Computed values

Calculations on fcc Rh (100) on monoclinic Ca<sub>3</sub>V<sub>2</sub>O<sub>8</sub> (100) with r2SCAN+rVV10 with HSE06 band edges (remark: this method failed a lab check: a barrier's change between two metals on one substrate) yield a Schottky barrier Φ<sub>n</sub> of 1.10 eV and a Schottky barrier Φ<sub>p</sub> of 3.90 eV.
Calculations on Ag<sub>2</sub>WTe<sub>4</sub>O<sub>12</sub> (space group #15) with r2SCAN shifted to the HSE06 gap yield a static index of refraction (electronic only) of 2.17, an ε<sub>∞</sub> of 4.70, a real part of the complex refractive index at 589 nm of 2.24, a long-wavelength birefringence of 0.090, an optical anisotropy Δn (589 nm) of 0.106 and an Abbe number V<sub>d</sub> of 21.
With r2SCAN+rVV10 with HSE06 band edges, we obtain for the Pt<sub>W</sub> defect in 2H-WSe<sub>2</sub> (defect formation energy minimized over growth conditions) a formation energy (charge -4, Fermi level at VBM) of 8.95 eV.
With r2SCAN, we obtain for Fe<sub>3</sub>Co<sub>2</sub>(01-15) (space group #166) a surface energy γ of 2.6 J/m2.
With r2SCAN, we obtain for KAu<sub>2</sub>PO<sub>4</sub> (space group #121) a computed energy band gap of 0.0 eV.
With r2SCAN + spin-orbit coupling, we obtain for Co<sub>5</sub>Al (space group #12) an Al orbital moment for magnetization along the b axis of -0.004 μ_B and a m<sub>orb</sub>(Al) for M ∥ [−0.06 0 1] of -0.002 μ_B.
With GLLB-SC, we obtain for Mg<sub>4</sub>SnSiO<sub>8</sub> (space group #156) a computed energy band gap of 5.9 eV.
With HSE06 + spin-orbit coupling, we obtain for conduction-band electrons in TaSiAs (space group #129) a thermopower S with 1e+18 carriers/cm³ at 300 K of 7 μV/K, a thermopower S with 1e+19 carriers/cm³ at 300 K of 7 μV/K, a thermopower S with 1e+20 carriers/cm³ at 300 K of 6 μV/K and a thermopower S with 1e+21 carriers/cm³ at 300 K of -17 μV/K.
With r2SCAN+rVV10, we obtain for Be<sub>3</sub>TeSe<sub>2</sub>(10-10) (space group #144) a surface energy γ of 0.6 J/m2.
With r2SCAN, we obtain for VCrAlB2 (space group Cmcm) a largest atomic magnetic moment of 1.43 μ_B, a magnetization of 0.00 T, an absolute value of the spin polarization at E<sub>F</sub> of 0.00 % and an energy gain of the FM state over the most stable alternative spin configuration of -27 meV per magnetic atom.
With r2SCAN, we obtain for Hg (space group #65) a volume per atom of 26 Å³ per atom. In experiments on Hg (P21/c), the volume is 45.13 Å³/atom (diffraction).
Calculations on Sr<sub>6</sub>Bi<sub>3</sub>O<sub>2</sub> (space group #139) with r2SCAN+rVV10 yield an average net Bader charge per Sr atom of 1.41 e, an average net Bader charge per Bi atom of -1.80 e and an average net Bader charge per O atom of -1.53 e.
With LAK, we obtain for Hg3ZnS2Se2 (space group P3m1) (+1% uniaxial strain along [1-100], other dimensions held) (remark: doubtful: so small a gap may close between the k-points) a computed energy band gap of 0.1 eV.
With PBEsol, we obtain for LuZnAsO (space group P4/nmm) (remark: without LO-TO splitting) an ω<sub>max</sub>(Γ) of 523 1/cm.
Calculations on ZnAl<sub>5</sub> (space group #123) with r2SCAN yield a number of electrons in occupied 3d states per Zn atom of 9.9, a DOS-weighted average of E − E<sub>F</sub> over occupied Zn 3d states of -7.99 eV, a number of electrons in occupied 3p states per Al atom of 2.2 and a DOS-weighted average of E − E<sub>F</sub> over occupied Al 3p states of -4.51 eV.
With r2SCAN+U, we obtain for Ba<sub>2</sub>Cu<sub>2</sub>RuO<sub>6</sub> (space group #8) a ΔH<sub>f</sub> of -1.8 eV per atom.
Calculations on La2Mg2Zn15 (space group R-3m) with r2SCAN yield a number of electrons in occupied 5d states per La atom of 3.4, a DOS-weighted average of E − E<sub>F</sub> over occupied La 5d states of -1.95 eV, a number of electrons in occupied 4f states per La atom of 0.2, a DOS-weighted average of E − E<sub>F</sub> over occupied La 4f states of -1.44 eV, a number of electrons in occupied 3d states per Zn atom of 10 and a DOS-weighted average of E − E<sub>F</sub> over occupied Zn 3d states of -7.59 eV.
Calculations on Rb<sub>3</sub>Mg<sub>2</sub>HgCl<sub>9</sub> (space group #164) with r2SCAN+rVV10 yield an electron effective mass of 0.42 mₑ.
Calculations on Au (001)/TiN (110) with r2SCAN+rVV10 yield a work of separation of 2.36 J/m2, a work of adhesion W<sub>ad</sub> (at most 2γ_metal) of 2.36 J/m2, a contact angle (CA) of 46 ° and an interfacial distance of 2.33 Å.
Calculations on MgZnPdF6 (space group P-31c) (at 300 K) with r2SCAN yield a κ<sub>lat</sub> of 6.6 W/(m K), a κ<sub>L</sub> (isotopically pure) of 6.7 W/(m K), a κ<sub>lat</sub> (grain size 100 nm) of 4.4 W/(m K), a thermal diffusivity α (lattice only) of 2.3 mm²/s, a heat capacity at constant volume (C<sub>v</sub>) of 2.93 MJ/(m³ K) and an anharmonic phonon line width in % of frequency (heat-capacity-weighted average) of 2.1.
With r2SCAN+rVV10 with HSE06 band edges, we obtain for S on F's site in ZrSnF6 (space group P2/c) (site 4g at 0.24 0.31 0.42) (remark: further charges may be stable) a zero-phonon transition energy for electron capture by the q = 0 defect of 3.09 eV, a lattice relaxation energy for electron capture by the 0 charge state of 1.29 eV, an average vibrational quantum for electron capture by a centre of charge 0 of 49 meV, a Huang–Rhys factor (lower bound) for electron capture in the 0 charge state of 26.4, a classical CC-diagram barrier to nonradiative electron trapping by a defect of charge 0 of 0.63 eV and an E<sub>em</sub> (radiative e⁻ capture, initial charge 0) of 1.80 eV.
Calculations on Y<sub>3</sub>ScO<sub>6</sub> (space group #148) ([11-20] axis strained uniaxially by +1%) with PBEsol yield a static k value of 14.
With PET-OMat-S (machine-learned potential), we obtain for AgZnTe<sub>2</sub>(110) (space group #122) (t<sub>film</sub> = 4.4 Å) a surface energy γ of 0.2 J/m2.
With r2SCAN, we obtain for TiRuAl<sub>5</sub> (space group #123) (-2% biaxial strain parallel to (001)) a perpendicular strain ε<sub>⊥</sub> along the (001) normal of 1.468 %.
Calculations on Li<sub>3</sub>NpPu<sub>2</sub>Te<sub>6</sub> (space group #12) with r2SCAN+rVV10 yield an atomization energy per atom of 4.00 eV per atom, a D<sub>calc</sub> of 7.03 g/cm^3 and a formation energy per atom including spin-orbit coupling of -1.278 eV per atom.
Calculations on Mn<sub>2</sub>GeC(10-10) (space group #194) with r2SCAN yield a surface energy γ of 1.4 J/m2.
Calculations on Pd<sub>5</sub>AgZn<sub>6</sub> (space group #65) with r2SCAN yield a CIELAB lightness of 81, an a* coordinate in CIELAB color space of 4, a b* value of 13 and a chroma C* of 14.
Calculations on NbRh<sub>2</sub>Pd (space group #123) with r2SCAN yield a bulk modulus K of 254 GPa.
Calculations on HfPt<sub>2</sub>Zn (space group #59) with r2SCAN yield a density of states at the Fermi level of 0.30 per eV per atom.
With r2SCAN, we obtain for ordered FeSe<sub>0.5</sub>S<sub>1.5</sub> (space group #6) a DOS effective mass m<sub>d</sub>* of the conduction band of 2.7 mₑ, an effective DOS N<sub>c</sub> (T = 300 K) of 1.1e+20 cm⁻³, a CB1–CB2 separation of 0.03 eV, a hole effective mass m<sub>p</sub>* of 1.0 mₑ, a density of states effective mass of holes of 1.6 mₑ and an effective DOS N<sub>v</sub> (T = 300 K) of 5.1e+19 cm⁻³.
Calculations on ordered MoSi<sub>0.5</sub>Ge<sub>1.5</sub>(010) (space group #8) (t<sub>film</sub> = 9.8 Å) with r2SCAN+D3(BJ) yield a WF of 4.7 eV.
With PBEsol, we obtain for VPt<sub>3</sub> (space group #221) ([111] axis strained uniaxially by +2%) a volume per atom of 15 Å³ per atom. In the lab, unstrained VPt3 (Pm-3m) shows a volume of 14.59 Å³/atom (diffraction).